Computed values

| crystal | space group | functional | result | experimental value |
|---|---|---|---|---|
| Hg4SiSe6 | Cc | r2SCAN+rVV10 shifted to the HSE06 gap | refractive index at long wavelengths 3.08; electronic permittivity 9.49; refractive index at 589 nm 3.21; birefringence at long wavelengths 0.107; birefringence at 589 nm 0.182; onset of direct absorption at 1 per μm 0.78 eV | - |
| InAlP2 | I-42d | r2SCAN shifted to the HSE06 gap | refractive index at long wavelengths 2.84; electronic permittivity 8.09; refractive index at 589 nm 3.11; birefringence at long wavelengths 0.039; birefringence at 589 nm 0.052; onset of direct absorption at 1 per μm 2.75 eV | InAlP2 (alloy, F-43m): refractive index = 2.9251 (film, at 1735.21 nm, spectroscopic ellipsometry at 1.735 µm) |
| KNa2PS4 | I-42m | r2SCAN+rVV10 shifted to the HSE06 gap | refractive index at long wavelengths 1.93; electronic permittivity 3.72; refractive index at 589 nm 1.98; birefringence at long wavelengths 0.022; birefringence at 589 nm 0.025; Abbe number 24 | - |
| SrB4Se7 | Pmn21 | r2SCAN shifted to the HSE06 gap | refractive index at long wavelengths 2.60; electronic permittivity 6.75; refractive index at 589 nm 2.74; birefringence at long wavelengths 0.044; birefringence at 589 nm 0.057; Abbe number 15 | - |
| MgGaIO6 | P-31c | r2SCAN shifted to the HSE06 gap | refractive index at long wavelengths 1.85; electronic permittivity 3.41; refractive index at 589 nm 1.87; birefringence at long wavelengths 0.064; birefringence at 589 nm 0.065; Abbe number 46 | - |
| Ba2BrF3 | P-3m1 | r2SCAN shifted to the HSE06 gap | refractive index at long wavelengths 1.68; electronic permittivity 2.81; refractive index at 589 nm 1.70; birefringence at long wavelengths 0.001; birefringence at 589 nm 0.001; Abbe number 52 | - |
| C12H7Br3O | P-1 | r2SCAN+rVV10 shifted to the HSE06 gap | refractive index at long wavelengths 1.83; electronic permittivity 3.35; refractive index at 589 nm 1.88; birefringence at long wavelengths 0.265; birefringence at 589 nm 0.294; Abbe number 24 | - |
| KYNb6F18 | R3 | r2SCAN shifted to the HSE06 gap | refractive index at long wavelengths 2.18; electronic permittivity 4.76; refractive index at 589 nm 3.34; birefringence at long wavelengths 0.001; birefringence at 589 nm 0.337; onset of direct absorption at 1 per μm 2.23 eV | - |
| C4H10K2O12P4Zn2 | P-1 | r2SCAN+rVV10 shifted to the HSE06 gap | refractive index at long wavelengths 1.61; electronic permittivity 2.58; refractive index at 589 nm 1.62; birefringence at long wavelengths 0.028; birefringence at 589 nm 0.029; Abbe number 70 | - |
| Pb2ThF8 | C2/m | r2SCAN shifted to the HSE06 gap with spin–orbit coupling | refractive index at long wavelengths 1.77; electronic permittivity 3.15; refractive index at 589 nm 1.80; birefringence at long wavelengths 0.026; birefringence at 589 nm 0.027; Abbe number 44 | - |
| Cs2Y2SeS3 | P3m1 | r2SCAN+rVV10 shifted to the HSE06 gap | refractive index at long wavelengths 2.20; electronic permittivity 4.82; refractive index at 589 nm 2.30; birefringence at long wavelengths 0.047; birefringence at 589 nm 0.061; Abbe number 15 | - |
| Lu2S2BrCl | Pmm2 | r2SCAN+rVV10 shifted to the HSE06 gap | refractive index at long wavelengths 2.13; electronic permittivity 4.53; refractive index at 589 nm 2.20; birefringence at long wavelengths 0.138; birefringence at 589 nm 0.175; Abbe number 20 | - |
| Rb2ReO4 | C2/m | r2SCAN shifted to the HSE06 gap | refractive index at long wavelengths 1.77; electronic permittivity 3.12; refractive index at 589 nm 1.83; birefringence at long wavelengths 0.087; birefringence at 589 nm 0.091; onset of direct absorption at 1 per μm 2.46 eV | - |
| Sr2CoO4 | P21/c | r2SCAN+U shifted to the HSE06 gap | refractive index at long wavelengths 2.02; electronic permittivity 4.07; refractive index at 589 nm 2.14; birefringence at long wavelengths 0.080; birefringence at 589 nm 0.096; Abbe number 9.5 | - |
| NaAgGeF6 | P-31c | r2SCAN shifted to the HSE06 gap | refractive index at long wavelengths 1.45; electronic permittivity 2.09; refractive index at 589 nm 1.46; birefringence at long wavelengths 0.006; birefringence at 589 nm 0.006; Abbe number 72 | - |
| Ca3Ge(SO4)2(OH)6·3H2O | P63/mmc | r2SCAN shifted to the HSE06 gap | refractive index at long wavelengths 1.58; electronic permittivity 2.50; refractive index at 589 nm 1.59; birefringence at long wavelengths 0.022; birefringence at 589 nm 0.022; Abbe number 79 | Ca3Ge(SO4)2(OH)6(H2O)3 (schaurteite): refractive index = 1.569 (at 589 nm) |
| TlCu2TaS4 | Ama2 | r2SCAN shifted to the HSE06 gap | refractive index at long wavelengths 2.49; electronic permittivity 6.22; refractive index at 589 nm 2.68; birefringence at long wavelengths 0.110; birefringence at 589 nm 0.126; Abbe number 9.1 | - |
| KCo(HCO2)3 | C2/c | r2SCAN+U shifted to the HSE06 gap | refractive index at long wavelengths 1.60; electronic permittivity 2.55; refractive index at 589 nm 1.62; birefringence at long wavelengths 0.110; birefringence at 589 nm 0.119; Abbe number 44 | - |
| C7H4AgNO2S2 | P21/c | r2SCAN+rVV10 shifted to the HSE06 gap | refractive index at long wavelengths 2.02; electronic permittivity 4.07; refractive index at 589 nm 2.15; birefringence at long wavelengths 0.402; birefringence at 589 nm 0.521; onset of direct absorption at 1 per μm 2.62 eV | - |
| AcCuZr2N4 | Cmcm | r2SCAN shifted to the HSE06 gap | refractive index at long wavelengths 3.21; electronic permittivity 10.3; refractive index at 589 nm 3.14; birefringence at long wavelengths 0.093; birefringence at 589 nm 0.279; onset of direct absorption at 1 per μm 0.91 eV | - |
| LaBi2O4Br | P4/mmm | r2SCAN shifted to the HSE06 gap | refractive index at long wavelengths 2.28; electronic permittivity 5.20; refractive index at 589 nm 2.38; birefringence at long wavelengths 0.142; birefringence at 589 nm 0.163; onset of direct absorption at 1 per μm 3.12 eV | - |
| C3H7CdNO6 | Pna21 | r2SCAN+rVV10 shifted to the HSE06 gap | refractive index at long wavelengths 1.59; electronic permittivity 2.53; refractive index at 589 nm 1.61; birefringence at long wavelengths 0.009; birefringence at 589 nm 0.009; Abbe number 56 | - |
| Na2PaUS6 | P21/c | r2SCAN shifted to the HSE06 gap | refractive index at long wavelengths 2.60; electronic permittivity 6.74; refractive index at 589 nm 2.96; birefringence at long wavelengths 0.048; birefringence at 589 nm 0.081; onset of direct absorption at 1 per μm 2.53 eV | - |
| Cs2Na3Cl5 | Immm | r2SCAN+rVV10 shifted to the HSE06 gap | refractive index at long wavelengths 1.57; electronic permittivity 2.47; refractive index at 589 nm 1.59; birefringence at long wavelengths 0.006; birefringence at 589 nm 0.007; Abbe number 49 | - |